Mn₅Ga₂Ge (manganese gallium germanide) in #119 / HSE12s (remark: not the ground state) / density of states within about 0.4 eV of the Fermi level: 0.371 states/eV per atom / largest spin moment on one atom: 4.189 μB
AgPb₂PaS₅ (silver lead protactinium sulfide) in #36 / r2SCAN with spin–orbit coupling / valence spin splitting: 3 meV / conduction spin splitting: 24 meV / conduction spin splitting coefficient α: 0.19 eV Å
ordered Ba₀.₈Ca₀.₂H₂ in #166 / r2SCAN with spin–orbit coupling / valence spin splitting: 0.00 meV / valence spin splitting coefficient α: 0.00 eV Å / conduction spin splitting: 0.00 meV / conduction spin splitting coefficient α: 0.00 eV Å
rhombohedral Sb2Te3 in R-3m, Sb vacancy / r2SCAN+rVV10 with HSE06 band edges / transition level above valence band (0/-1): 0.00 eV / transition level below conduction band (0/-1): 0.43 eV / transition level above valence band (-1/-2): 0.00 eV / transition level below conduction band (-1/-2): 0.43 eV / transition level above valence band (-2/-3): 0.01 eV / transition level below conduction band (-2/-3): 0.43 eV
Ti-Ni-Ag compound Ti₂NiAg₂ in #139 / r²SCAN / shear modulus: 43 GPa / Young's modulus: 116 GPa
YTiC₂ (yttrium titanium carbide) in #194 / r²SCAN / nearest neighbours (C–C): 1.60 Å / nearest neighbours (Ti–C): 2.17 Å / nearest neighbours (Y–C): 2.60 Å
SrCeGd11Cu3O24 in P-1 / HSE06 (remark: the magnetic order is undecided) / largest atomic moment: 6.87 μB / magnetisation: 0.15 T / lead of parallel spins over the best other order: -2 meV per magnetic atom
alpha-FeLiPO₄ / r²SCAN (remark: in its own antiferromagnetic order) / net magnetic moment: 0.00 μB/atom; vs lab value: saturation moment per atom = 0.6286 μB (orthorhombic olivine, single crystal, in a saturating field, 5 K, pulsed-field magnetization)